CdBeSSe (Pmn21, #31) | r²SCAN | formation energy from the elements -0.87 eV/atom
beta-LiAl (Fd-3m, #227) | PBE | formation energy from the elements -0.19 eV/atom; vs experiment: formation enthalpy -0.252 eV/atom (experimental value quoted from Barin's thermochemical tables)